Simulation summary

crystal; space group; case; method; remark; result; expt.
alpha-Nb3Br8; -; -; r²SCAN+rVV10; -; ab-plane effective electron mass 4.0 m_0; -
monoclinic Cd3ZnSSe2Te; Cm; -; r2SCAN meta-GGA; without LO-TO splitting; highest optical phonon frequency at Γ 265 cm-1; -
orthorhombic iron nickel boride Fe3NiB2; Fmm2; -; r2SCAN meta-GGA; -; "real permittivity ε′ at 633 nm 1.5; ε_2 at 633 nm 21"; -
rhombohedral manganese oxide MnO; R-3m; under biaxial strain of -1.2% in the (0001) plane; DFT (PBEsol); -; "highest Γ-point phonon frequency of the simulation cell 437.2 cm-1; largest local spin magnetic moment μ_spin 3.968 Bohr magnetons; strain energy E_s 2.601 meV atom⁻¹"; unstrained MnO (R-3m): ordered moment = 4.61 μB (for Mn, 2 K, neutron powder diffraction)
beta-InSe; -; -; r²SCAN+rVV10; -; "mass density 5.44 g/cm3; E_hull (compound itself excluded from the hull) -41 meV atom⁻¹; crystal binding energy relative to isolated atoms 3.33 eV per atom"; density = 5.55 g/cm³ (hexagonal)
monoclinic thallium protactinium tin sulfide Tl3PaSn2S6; C2/m; -; HSE06 hybrid DFT; -; "calculated E_g^dir 1.92 eV; calculated electronic band gap E_g with SOC included 1.68 eV; calculated lowest direct energy gap with spin–orbit effects 1.80 eV"; -
rhombohedral cesium nickel rhodium fluoride Cs2Ni3RhF12; R-3m; -; r²SCAN+U; -; average volume per atom 15.3 Å^3/atom; -
monoclinic copper magnesium indium telluride CuMgInTe3; Cm; indium vacancy; r²SCAN+rVV10 with HSE06 band edges; -; "N_unpaired (q = -2) 1; N_unpaired (q = -3) 0.00"; -
rhombohedral Y3O3S; R-3; holes; r²SCAN + spin-orbit coupling; The undoped crystal's own electrons and holes change the coefficient by 10 μV/K or more up to 10¹⁸ per cm³ at 600 K and up to 10¹⁹ at 900 K, and the second set's often at heavier doping and lower temperature too. Those values, of which some even have their sign reversed, hang on the gap, and on giving electrons and holes the same relaxation time. r2SCAN usually makes a gap too narrow. HSE06 gives these bands a gap of 1.39 eV; "peak relaxation-time-normalized power factor at room temperature 20 ×10¹⁰ W/(m K² s); peak relaxation-time-normalized power factor at 600 K 23 ×10¹⁰ W/(m K² s); peak relaxation-time-normalized power factor at 900 K 23 ×10¹⁰ W/(m K² s)"; -
Y6In2ON; Fm-3m; -; r2SCAN meta-GGA; -; calculated band gap 0.00 eV; -
hexagonal intermetallic Zr2Ti3Al; P-62c; neutral titanium interstitial, 36 atoms per supercell; r2SCAN meta-GGA; -; DOS within ~0.4 eV of E_F 1.029 states/eV per atom; -
cubic In4Sb3As; P-43m; T = 300 K; r²SCAN+rVV10; -; "ω at 50% κ_ph accumulation 29 cm-1; ω at 90% κ_ph accumulation 69 cm-1"; -